Task: estimate the r2SCAN+U result for Li3CoF5 (P2_1).
Answer: bulk modulus 71 GPa, shear modulus 39 GPa and Young's modulus 99 GPa

Task: estimate the DFT-r2SCAN result for AlTh2SiN5 (Ima2) (remark: without LO-TO splitting).
Answer: top optical phonon 1016 cm-1

Task: estimate the an optimally tuned hybrid result for orthorhombic perovskite calcium titanate.
Answer: theoretical band gap 4.24 eV
When it is measured, the band gap is 3.4 eV (single crystal).

Task: estimate the DFT-r2SCAN result for SrMgTiO4 (Cmc21).
Answer: volume 11.5 Å³/atom